DFT results

lutetium oxyselenide (P-3m1, No. 164) | r²SCAN+rVV10 | theoretical density: 9.55 g cm⁻³ | energy above the convex hull of competing phases: -84 meV atom⁻¹ | crystal binding energy relative to isolated atoms: 6.92 eV per atom
Ce2Sb (I4/mmm, No. 139) | r²SCAN | theoretical density: 7.16 g cm⁻³ | energy above the convex hull of competing phases: -18 meV atom⁻¹ | crystal binding energy relative to isolated atoms: 4.49 eV per atom | electronic DOS g(EF): 1.26 per eV per atom
NbOs2B6 (Cmcm) | r²SCAN | theoretical density: 10.62 g cm⁻³ | crystal binding energy relative to isolated atoms: 7.01 eV per atom | electronic DOS g(EF): 0.22 per eV per atom
LiNbN2 (P3, No. 143) | r²SCAN | theoretical density: 4.69 g cm⁻³ | energy above the convex hull of competing phases: 66 meV atom⁻¹ | crystal binding energy relative to isolated atoms: 5.47 eV per atom
PtPoI (P42/mmc, No. 131) | r²SCAN+rVV10 | theoretical density: 9.53 g cm⁻³ | energy above the convex hull of competing phases: -16 meV atom⁻¹ | crystal binding energy relative to isolated atoms: 3.62 eV per atom | electronic DOS g(EF): 0.29 per eV per atom
RuOs3Si4 (Im-3m, No. 229) | GGA-PBEsol | theoretical density: 12.91 g cm⁻³ | mean NN distance: 2.539 Å | a: 5.864 Å | mean nearest-neighbour (NN) distance of osmium for a coordination number of 8: 2.539 Å | mean nearest-neighbour (NN) distance of ruthenium for a coordination number of 8: 2.539 Å
LiScRh2 (Fm-3m) | r²SCAN | theoretical density: 7.42 g cm⁻³ | crystal binding energy relative to isolated atoms: 4.73 eV per atom | electronic DOS g(EF): 0.37 per eV per atom
Heusler Fe2TiSn (Fm-3m, No. 225) | r²SCAN+rVV10 | theoretical density: 8.11 g cm⁻³ | energy above the convex hull of competing phases: 60 meV atom⁻¹ | crystal binding energy relative to isolated atoms: 4.70 eV per atom | electronic DOS g(EF): 0.56 per eV per atom
LiVIr2 (Fm-3m, No. 225) | r²SCAN | theoretical density: 14.44 g cm⁻³ | energy above the convex hull of competing phases: -85 meV atom⁻¹ | crystal binding energy relative to isolated atoms: 5.68 eV per atom | electronic DOS g(EF): 0.10 per eV per atom
kieserite-type MgSeO4·H2O (C2/c) | r²SCAN | theoretical density: 3.18 g cm⁻³ | energy above the convex hull of competing phases: -22 meV atom⁻¹ | crystal binding energy relative to isolated atoms: 3.99 eV per atom
CsPt5 (P6/mmm) | GGA-PBE | theoretical density: 15.15 g cm⁻³ | energy above the convex hull of competing phases: 91 meV atom⁻¹ | crystal binding energy relative to isolated atoms: 4.65 eV per atom | electronic DOS g(EF): 0.98 per eV per atom
ThCo4Sb (F-43m, No. 216) | r²SCAN | theoretical density: 10.21 g cm⁻³ | crystal binding energy relative to isolated atoms: 4.50 eV per atom
CdSnS2 (R-3m) | r²SCAN | theoretical density: 5.45 g cm⁻³ | energy above the convex hull of competing phases: 105 meV atom⁻¹
RbO3I (R3m, No. 160) | r²SCAN | theoretical density: 4.658 g cm⁻³ | mean NN distance: 2.070 Å | a: 6.391 Å | lattice parameter c: 7.872 Å; vs measured: density = 4.471 g/cm³ (305 K), a = 6.413 Å
KTh2V3O12 (C2/c) | r²SCAN | theoretical density: 5.86 g cm⁻³ | energy above the convex hull of competing phases: 10 meV atom⁻¹ | crystal binding energy relative to isolated atoms: 6.49 eV per atom
FeMoO(PO4) (P4122, No. 91) | r²SCAN+U | theoretical density: 4.52 g cm⁻³ | energy above the convex hull of competing phases: 8 meV atom⁻¹
TiCu2 (Cmcm, No. 63) | r²SCAN | theoretical density: 7.38 g cm⁻³ | energy above the convex hull of competing phases: -9 meV atom⁻¹ | crystal binding energy relative to isolated atoms: 4.29 eV per atom | electronic DOS g(EF): 0.30 per eV per atom
manganese(II) perrhenate (C2/m, No. 12) | r²SCAN+rVV10 | theoretical density: 5.82 g cm⁻³ | energy above the convex hull of competing phases: 14 meV atom⁻¹ | crystal binding energy relative to isolated atoms: 5.68 eV per atom; vs measured: MnRe2O8 (phase not stated): density = 5.12 g/cm³
NbMoO5(OH) (Pc, No. 7) | r²SCAN | theoretical density: 4.31 g cm⁻³ | crystal binding energy relative to isolated atoms: 5.71 eV per atom
ordered CaBr0.5Cl1.5 (Pn-3m, No. 224) | r²SCAN+rVV10 | theoretical density: 2.84 g cm⁻³ | energy above the convex hull of competing phases: 65 meV atom⁻¹ | crystal binding energy relative to isolated atoms: 4.26 eV per atom
Ni3Be (P4/mmm, No. 123) | r²SCAN | theoretical density: 8.00 g cm⁻³ | energy above the convex hull of competing phases: 44 meV atom⁻¹ | crystal binding energy relative to isolated atoms: 4.63 eV per atom | electronic DOS g(EF): 1.30 per eV per atom
CsCoO3 (P63/mmc) | r²SCAN | theoretical density: 4.87 g cm⁻³ | energy above the convex hull of competing phases: 90 meV atom⁻¹ | crystal binding energy relative to isolated atoms: 3.98 eV per atom | electronic DOS g(EF): 0.46 per eV per atom
iron(III) fluoride (Immm, No. 71) | PBE+U | theoretical density: 2.32 g cm⁻³; vs measured: FeF3 (hexagonal): density = 3.52 g/cm³
cubic perovskite RbHgF3 | r²SCAN | theoretical density: 6.09 g cm⁻³ | crystal binding energy relative to isolated atoms: 2.93 eV per atom
SrBiMn2O6 (I4mm, No. 107) | r²SCAN | theoretical density: 7.19 g cm⁻³ | crystal binding energy relative to isolated atoms: 4.91 eV per atom | electronic DOS g(EF): 0.10 per eV per atom
delta-aluminum oxyhydroxide (Pmn21, No. 31) | r²SCAN+rVV10 | theoretical density: 3.56 g cm⁻³ | energy above the convex hull of competing phases: 22 meV atom⁻¹ | crystal binding energy relative to isolated atoms: 5.47 eV per atom; vs measured: density = 3.533 g/cm³ (δ)
Rb3AuSn4 (Pmmn, No. 59) | r²SCAN | theoretical density: 4.85 g cm⁻³ | crystal binding energy relative to isolated atoms: 2.73 eV per atom
Ba2Ni5Ge4 (C2/m, No. 12) | r²SCAN | theoretical density: 6.76 g cm⁻³ | energy above the convex hull of competing phases: 2 meV atom⁻¹ | crystal binding energy relative to isolated atoms: 4.37 eV per atom | electronic DOS g(EF): 0.60 per eV per atom
TiPN3 (Cc, No. 9) | r²SCAN | theoretical density: 3.06 g cm⁻³ | crystal binding energy relative to isolated atoms: 5.45 eV per atom
zinc-blende MgSe (F-43m) | r²SCAN+rVV10 | theoretical density: 3.29 g cm⁻³ | energy above the convex hull of competing phases: 24 meV atom⁻¹ | crystal binding energy relative to isolated atoms: 3.71 eV per atom; vs measured: MgSe (phase not stated): density = 4.268 g/cm³, cohesive energy = 662 kJ/mol, or 3.43 eV per atom (heats of formation)
BaO·2H2O (P4mm) | r²SCAN+rVV10 | theoretical density: 4.31 g cm⁻³ | energy above the convex hull of competing phases: 98 meV atom⁻¹ | crystal binding energy relative to isolated atoms: 4.07 eV per atom; vs measured: Ba(OH)2(H2O) (phase not stated): density = 3.743 g/cm³ (powder, relative density)
CsOsTeO6 (P4122, No. 91) | r²SCAN+rVV10 | theoretical density: 6.91 g cm⁻³ | energy above the convex hull of competing phases: -30 meV atom⁻¹ | crystal binding energy relative to isolated atoms: 4.62 eV per atom